Simulation summary

| Compound | Symmetry | System | Functional | Remark | Result | experimental value |
|---|---|---|---|---|---|---|
| NiCo10Fe | Pmm2, No. 25 | at 20 GPa | PBEsol+DMFT | - | Sommerfeld constant 129.6 mJ/(mol K²) | - |
| HfY3N4 | Cmmm, No. 65 | - | r2SCAN, quasi-harmonic to first order, at constant pressure, with the electrons' part, if any | - | C_P (r²SCAN, T = 300 K) 166.4 J/(mol K) | - |
| AlAuNb | P63/mmc, No. 194 | - | r²SCAN | - | hull distance 80 meV per atom; crystal binding energy relative to isolated atoms 4.81 eV per atom; DOS(E_F) 0.50 per eV per atom; band value of the electronic specific heat coefficient 3.54 mJ/(mol K²); ρ 10.5 g/cm3; E_form (SOC) -0.356 eV per atom | - |
| Cu3Pd8 | C2/m, No. 12 | - | r²SCAN | - | hull distance 12 meV per atom; crystal binding energy relative to isolated atoms 4.10 eV per atom; DOS(E_F) 1.11 per eV per atom; band value of the electronic specific heat coefficient 28.7 mJ/(mol K²); ρ 11.16 g/cm3 | - |
| Y2RuAl | P4/mmm | - | PBEsol+DMFT | - | Sommerfeld constant 4.776 mJ/(mol K²) | - |
| PtRh2Fe3 | P4/mmm, No. 123 | - | r²SCAN | - | hull distance 39 meV per atom; crystal binding energy relative to isolated atoms 5.32 eV per atom; DOS(E_F) 0.52 per eV per atom; band value of the electronic specific heat coefficient 7.32 mJ/(mol K²); ρ 11.71 g/cm3; E_form (SOC) -0.224 eV per atom | - |
| BaMoF6 | P-1 | - | r2SCAN+U | - | heat capacity at constant volume (50 K) 46.4 J/(mol K); heat capacity at constant volume (100 K) 97.6 J/(mol K); heat capacity at constant volume (200 K) 147.2 J/(mol K); heat capacity at constant volume (298 K) 169.6 J/(mol K); heat capacity at constant volume (600 K) 190.4 J/(mol K); heat capacity at constant volume (1000 K) 196.0 J/(mol K) | - |
| Ba3Pt4In4 | Immm | - | r²SCAN | - | hull distance 0.0 meV per atom; crystal binding energy relative to isolated atoms 4.33 eV per atom; DOS(E_F) 0.37 per eV per atom; band value of the electronic specific heat coefficient 9.5 mJ/(mol K²); ρ 9.84 g/cm3; E_form (SOC) -0.796 eV per atom | - |
| CrOSe | C2/m, No. 12 | - | r²SCAN | - | phonon entropy S_ph(50 K) 4.8 J/(mol K); phonon entropy S_ph(100 K) 18.0 J/(mol K); phonon entropy S_ph(200 K) 46.5 J/(mol K); phonon entropy S_ph(298 K) 69.9 J/(mol K); phonon entropy S_ph(600 K) 117.3 J/(mol K); phonon entropy S_ph(1000 K) 154.5 J/(mol K) | - |
| Rh3MnAs4 | Pm, No. 6 | - | r²SCAN | - | hull distance 66 meV per atom; crystal binding energy relative to isolated atoms 4.36 eV per atom; DOS(E_F) 0.35 per eV per atom; band value of the electronic specific heat coefficient 6.64 mJ/(mol K²); ρ 8.78 g/cm3 | - |
| Co4MnHf | F-43m, No. 216 | - | r²SCAN | - | hull distance 0.0 meV per atom; crystal binding energy relative to isolated atoms 5.01 eV per atom; DOS(E_F) 1.07 per eV per atom; band value of the electronic specific heat coefficient 15.12 mJ/(mol K²); ρ 10.12 g/cm3; E_form (SOC) -0.263 eV per atom | - |
| PbRb2O3 | Cmc21, No. 36 | - | r²SCAN | - | heat capacity at constant volume (50 K) 53.4 J/(mol K); heat capacity at constant volume (100 K) 87.6 J/(mol K); heat capacity at constant volume (200 K) 118.8 J/(mol K); heat capacity at constant volume (298 K) 132.6 J/(mol K); heat capacity at constant volume (600 K) 144.6 J/(mol K); heat capacity at constant volume (1000 K) 147.6 J/(mol K) | - |
| Ti2BaCaO6 | Amm2, No. 38 | - | GGA-PBEsol | - | lowest Γ-point phonon frequency excluding acoustic modes (imaginary reported as negative) 98.39 cm-1; ε_∞ (isotropic average) 5.561; C_p(300 K) 198.9 J/(mol K); standard entropy at 298.15 K 207.4 J/(mol K); n_∞ (orientational average) 2.358 | - |
| Rh6MnSc | P4/mmm, No. 123 | - | r²SCAN | - | hull distance 24 meV per atom; crystal binding energy relative to isolated atoms 5.41 eV per atom; DOS(E_F) 0.81 per eV per atom; band value of the electronic specific heat coefficient 15.28 mJ/(mol K²); ρ 10.43 g/cm3 | - |
| Y3La5 | Pmmm, No. 47 | - | r²SCAN | - | hull distance 34 meV per atom; crystal binding energy relative to isolated atoms 3.97 eV per atom; DOS(E_F) 1.28 per eV per atom; band value of the electronic specific heat coefficient 24.08 mJ/(mol K²); ρ 5.49 g/cm3 | - |
| Pd7CaGe2 | I4/mmm, No. 139 | - | r²SCAN | - | hull distance 49 meV per atom; crystal binding energy relative to isolated atoms 4.38 eV per atom; DOS(E_F) 0.35 per eV per atom; band value of the electronic specific heat coefficient 8.2 mJ/(mol K²); ρ 9.26 g/cm3 | - |
| FeZr3F15 | R-3c | - | r2SCAN+U | - | heat capacity at constant volume (50 K) 51 J/(mol K); heat capacity at constant volume (100 K) 165 J/(mol K); heat capacity at constant volume (200 K) 323 J/(mol K); heat capacity at constant volume (298 K) 391 J/(mol K); heat capacity at constant volume (600 K) 450 J/(mol K); heat capacity at constant volume (1000 K) 466 J/(mol K) | - |
| Ag2GaBS4 | I-4 | - | r²SCAN | - | lowest Γ-point phonon frequency excluding acoustic modes (imaginary reported as negative) 32.48 cm-1; mean linear thermal expansivity at room temperature 7.411 10⁻⁶/K; mode-averaged Grüneisen parameter at room temperature 0.943; C_p(300 K) 172.16 J/(mol K); standard entropy at 298.15 K 239.28 J/(mol K) | - |
| Sn2CaLi2Te4 | R-3m, No. 166 | element: Sn | a learned potential, harmonic, at constant volume, without any electrons' part, on a structure that the potential relaxed and DFT didn't | - | harmonic heat capacity at 298 K by a learned potential 213.3 J/(mol K) | - |
| SrAuAs | P63/mmc | - | r²SCAN | - | standard entropy at 298.15 K 133.32 J/(mol K) | - |
| Mo2Ho2C3 | C2/m, No. 12 | - | r²SCAN | - | hull distance 31 meV per atom; DOS(E_F) 0.36 per eV per atom; band value of the electronic specific heat coefficient 6.02 mJ/(mol K²); ρ 9.04 g/cm3 | - |
| Co4Mn2PdFe2 | C2/m, No. 12 | - | PBEsol+DMFT | - | Sommerfeld constant 106.65 mJ/(mol K²) | - |
| Ga2BaTe4 | Cccm, No. 66 | - | r2SCAN+rVV10 | - | heat capacity at constant volume (50 K) 88.2 J/(mol K); heat capacity at constant volume (100 K) 137.2 J/(mol K); heat capacity at constant volume (200 K) 163.1 J/(mol K); heat capacity at constant volume (298 K) 169.4 J/(mol K); heat capacity at constant volume (600 K) 172.9 J/(mol K); heat capacity at constant volume (1000 K) 174.3 J/(mol K) | - |
| Y2Pd6In | P-3m1 | - | PBEsol+DMFT | - | Sommerfeld constant 6.687 mJ/(mol K²) | - |
| amorphous Bi44Ge5Te51 oxide | - | - | r2SCAN+rVV10 | a learned potential made the glass | vibrational entropy S_vib at room temperature 3.22 k_B per atom; zero-point vibrational energy 56.6 meV per atom | - |
| ZnTiZr4 | P4/mmm, No. 123 | - | PBEsol+DMFT | - | Sommerfeld constant 19.548 mJ/(mol K²) | - |
| Zn9Pd2La3 | Immm, No. 71 | - | r²SCAN | - | hull distance 30 meV per atom; crystal binding energy relative to isolated atoms 2.85 eV per atom; DOS(E_F) 0.46 per eV per atom; band value of the electronic specific heat coefficient 15.0 mJ/(mol K²); ρ 7.57 g/cm3 | - |
| PbTi2N | R-3m, No. 166 | - | PBEsol+DMFT | - | Sommerfeld constant 6.216 mJ/(mol K²) | - |
| Ni4V2HfAs4 | Pm, No. 6 | - | r²SCAN | - | hull distance 0.0 meV per atom; crystal binding energy relative to isolated atoms 4.75 eV per atom; DOS(E_F) 0.34 per eV per atom; band value of the electronic specific heat coefficient 8.9 mJ/(mol K²); ρ 8.43 g/cm3; E_form (SOC) -0.585 eV per atom | - |
| Cr2Ba3S6 | R-3c, No. 167 | - | harmonic phonons (r2SCAN, with PBEsol+U's Born charges) | - | ratio of upper to lower edge energy of the lowest-energy phonon gap with the r2SCAN meta-GGA (taken as 1 if gapless) 1; zero-point energy (r2SCAN) 33.9 meV per atom; r2SCAN vibrational entropy at 298 K 355 J/(mol K); C_v (r2SCAN, harmonic, T = 298 K) 254 J/(mol K) | - |
| Al5Au2Mg3 | C2/c, No. 15 | - | PET-MAD, harmonic, on a structure that the potential relaxed and DFT didn't | - | first phononic band gap edge ratio from a machine-learned interatomic potential (upper/lower, 1 when there is no gap) 1; zero-point vibrational energy (ZPVE) from a machine-learning interatomic potential 39.2 meV per atom; MLIP vibrational entropy S_vib at 298 K 293 J/(mol K) | - |
| MgS | I4/mcm, No. 140 | - | r2SCAN, harmonic, at constant volume | - | C_v (r2SCAN, harmonic, T = 298 K) 44.4 J/(mol K) | MgS (Fm-3m): heat capacity = 45.6 J/(mol K) (298.15 K, evaluated compilation) |